First-principles data

When TiAl in I41/amd is calculated with DFT-r2SCAN, the E_f is -0.40 eV per atom. Experimentally, TiAl (P4/mmm) has a formation enthalpy of -74.5 kJ/mol.

We ran DFT-r2SCAN on SrCa2(PO4)2 in R-3m and found that its E_f is -3.12 eV per atom.

We ran r2SCAN+rVV10 on Hf2ZnN in Cmcm and found that its E_f is -1.14 eV per atom.

When Cs2GeCl3Br in I4mm is calculated with MACE-MPA-0 (machine-learned potential), the E_f is -1.60 eV per atom.

When Na4EuSi2Se6 in C2 is calculated with r2SCAN+rVV10, the E_f is -1.26 eV per atom.

We ran SCAN+rVV10 on Sn3Pb3Si2 in P3m1 and found that its E_f is 0.22 eV per atom.

When Rb3Bi2As5 in P41 is calculated with r2SCAN+rVV10, the E_f is -0.38 eV per atom.

We ran DFT-r2SCAN on LaRuZn3 in P21/m and found that its E_f is -0.25 eV per atom.

When Ba2TiIrO6 in Fm-3m is calculated with DFT-r2SCAN, the E_f is -2.63 eV per atom.

When ScTc2SiC in Cmcm is calculated with DFT-r2SCAN, the E_f is -0.54 eV per atom.

When Li2PtIn in F-43m is calculated with PET-OMat-S (machine-learned potential), the E_f is -0.59 eV per atom.

When C4H12ClP in P63mc is calculated with r2SCAN+rVV10, the E_f is -0.32 eV per atom.

When GdFeSb3 in Pbcm is calculated with DFT-r2SCAN, the E_f is -0.48 eV per atom.

We ran DFT-PBEsol on MgSn3Se3Te in Pmm2 and found that its E_f is -0.55 eV per atom.

We ran DFT-r2SCAN on Ca2Rh4GeAs3 in P-4m2 and found that its E_f is -0.83 eV per atom.

When LiCuInAlTe2S2 in P1 is calculated with DFT-PBEsol, the E_f is -0.64 eV per atom.

When K2PdO3 in C2/m is calculated with DFT (LDA), the E_f is -1.25 eV per atom.

When Sb3Se4 in C2/m is calculated with r2SCAN+rVV10, the E_f is -0.18 eV per atom.

When Sr2La2Cu3FeO10 in Pbam is calculated with r2SCAN+U, the E_f is -2.35 eV per atom.

We ran DFT-r2SCAN on RbTlMo2O8 in P-3m1 and found that its E_f is -1.88 eV per atom.

We ran DFT (LDA) on NiCu3 in I4/mmm (remark: doubtful: it includes the strain energy of another functional's geometry) and found that its E_f is 0.02 eV per atom.

When UBe13 in Fm-3c is calculated with DFT-r2SCAN, the E_f is -0.12 eV per atom. Experimentally, it has a formation enthalpy of -165 kJ/mol (at 298 K, by solution calorimetry).

When NiInO3 in Cc is calculated with r2SCAN+U, the E_f is -1.36 eV per atom.

We ran DFT-r2SCAN on Ca5Ga3 in I4/mcm and found that its E_f is -0.43 eV per atom.

When Tl6PoO6 in R-3 is calculated with DFT-r2SCAN, the E_f is -0.77 eV per atom.

When MgAl2O4 spinel in Fd-3m is calculated with r2SCAN+D4, the E_f is -3.31 eV per atom. In experiments on MgAl2O4 (Fd-3m), the formation enthalpy is -2300.3 kJ/mol (spinel, 298 K, assessed for consistency with phase equilibria).

When W3RhP2 in R-3m is calculated with r2SCAN+rVV10, the E_f is -0.08 eV per atom.

When bromargyrite (AgBr) (at the r2SCAN geometry) is calculated with RPA, the E_f is -0.46 eV per atom. In experiments on AgBr (Fm-3m), the formation enthalpy is -100.4 kJ/mol (bromargyrite, 298 K).

We ran DFT-r2SCAN on Pb2Y4N3 in R-3m and found that its E_f is -1.38 eV per atom.

When C22H24Eu2O16 in P-1 is calculated with r2SCAN+rVV10, the E_f is -0.79 eV per atom.

When Ba3Sc2O6 in I4/mmm is calculated with DFT-HSE06, the E_f is -3.15 eV per atom.

We ran DFT-r2SCAN on Au4PbP10 in R3m and found that its E_f is -0.14 eV per atom.